DFT results

Task: estimate the r2SCAN result for AuSi2As4 (I-42m, no. 121).
Answer: theoretical band gap 0.0 eV

Task: estimate the HSE06 result for the cesium manganese zirconium sulfide Cs2MnZrS4 (Fddd, no. 70).
Answer: theoretical band gap 2.8 eV

Q: What does r2SCAN give for the yttrium ruthenium gold carbide Y2RuAuC (P4/mmm, no. 123)?
A: The theoretical band gap is 0.0 eV.

Task: estimate the HSE06 result for NdSbTe (P4/nmm, no. 129) (remark: 4f levels left out).
Answer: theoretical band gap 0.0 eV

Q: What does HSE06 give for LiGdSn intermetallic (P6_3mc, no. 186)?
A: The theoretical band gap is 0.0 eV.

Q: What does HSE06 give for the lead manganese chloride PbMnCl6 (R-3m, no. 166)?
A: The theoretical band gap is 2.0 eV.

Q: What does r2SCAN give for the indium telluride In7Te (Fm-3m, no. 225)?
A: The theoretical band gap is 0.0 eV.

Task: estimate the HSE06 result for the potassium lithium zinc oxide KLiZnO2 (C2/m, no. 12) (+3.6% axial strain along [001] at fixed cross-section).
Answer: theoretical band gap 3.8 eV

Task: estimate the r2SCAN+rVV10 result for InAs (P42/mnm).
Answer: theoretical band gap 0.3 eV
Experimentally, InAs (phase not stated) has a band gap of 0.36 eV (300 K, thermal band gap).

Q: What does HSE06 give for Cs3Bi intermetallic (Fm-3m, no. 225)?
A: The theoretical band gap is 0.9 eV.
When it is measured, the band gap is 0.55 eV (β).

Q: What does HSE06 give for the tantalum vanadium sulfide Ta2V3S8 (C2/m, no. 12)?
A: The theoretical band gap is 0.6 eV.

Task: estimate the r2SCAN result for Y3Mg2Rh3Zn intermetallic (Amm2, no. 38).
Answer: theoretical band gap 0.0 eV

Q: What does HSE06 give for AlSnO(BO3) (Pnma, no. 62)?
A: The theoretical band gap is 3.7 eV.
Experiment gives AlSnO(BO3) (Pnma) a band gap of 3.73 eV (powder, UV/Vis diffuse reflectance).

Task: estimate the HSE12s result for Cu2Ni3Sn2 intermetallic (C2/m, no. 12).
Answer: theoretical band gap 0.0 eV

Task: estimate the HISS result for a (100)-cut slab of Zr2Co2Sn intermetallic (about 11 Å thick, orientation given in the ordered crystal's axes, with manganese in place of the outermost cobalt).
Answer: theoretical band gap 0.0 eV

Task: estimate the HSE06 result for Cd3Zn3S2Te4 (Cm, no. 8).
Answer: theoretical band gap 1.0 eV

Task: estimate the HSE06 result for ZnAl8As6Se4 (C222, no. 21).
Answer: theoretical band gap 2.4 eV

Task: estimate the r2SCAN result for LiSiBO4 (I-4, no. 82).
Answer: theoretical band gap 7.4 eV

Task: estimate the r2SCAN result for ordered Zn0.5Hg0.5S0.5Se0.5 (P3m1, no. 156).
Answer: theoretical band gap 0.7 eV

Q: What does PBEsol give for the lithium indium telluride LiInTe2 (P3m1, no. 156)?
A: The theoretical band gap is 0.4 eV.
As measured, LiInTe2 (tetragonal, I-42d) has a band gap of 1.5 eV (direct).

Q: What does HSE06 give for wurtz-stannite Cu2CdSiSe4 (+2% axial strain along [100] at fixed cross-section)?
A: The theoretical band gap is 1.5 eV.

Task: estimate the TPSSh result for PbZnSeTe (Cc, no. 9) (fixed CdZnSeTe cell).
Answer: theoretical band gap 0.9 eV

Q: What does r2SCAN give for TaCr2C2P (P6_3/mmc, no. 194)?
A: The theoretical band gap is 0.0 eV.

Q: What does WC give for rock-salt InP (Fm-3m) (+2.4% uniaxial strain along [110], other dimensions held)?
A: The theoretical band gap is 0.0 eV.
Measurements on unstrained InP (phase not stated) find a band gap of 1.42 eV (0 K, direct, at zone centre).

Task: estimate the PBEsol result for LaSc2Ga2 intermetallic (Fmmm, no. 69).
Answer: theoretical band gap 0.0 eV

Task: estimate the PBEsol+SOC result for the neptunium nickel silicide NpNi2Si2 (I4/mmm, no. 139) (+0.75% biaxial strain parallel to (110)).
Answer: theoretical band gap 0.0 eV

Task: estimate the r2SCAN, corrected for spin-orbit coupling result for tetragonal TlSe.
Answer: theoretical band gap 0.3 eV
Experimentally, it has a band gap of 0.74 eV (298 K).

Task: estimate the DD-r2SCANH with spin-orbit coupling result for chalcopyrite CdSiAs2.
Answer: theoretical band gap 1.5 eV
In experiments on CdSiAs2 (I-42d), the band gap is 1.55 eV (chalcopyrite, at Γ).

Task: estimate the GW (G0W0@r2SCAN) result for dolomite-type MgSn(BO3)2.
Answer: theoretical band gap 7.0 eV

Q: What does r2SCAN+U give for the copper manganese oxide Cu3MnO6 (Cmmm, no. 65)?
A: The theoretical band gap is 0.0 eV.

Task: estimate the HSE06 result for the francium potassium fluoride FrK2F3 (P-3m1, no. 164).
Answer: theoretical band gap 7.1 eV

Q: What does WC give for γ-Nb4N3 (I4/mmm, no. 139)?
A: The theoretical band gap is 0.0 eV.
When NbN0.75 (alloy) is measured, the band gap is 0 eV (metallic, no gap).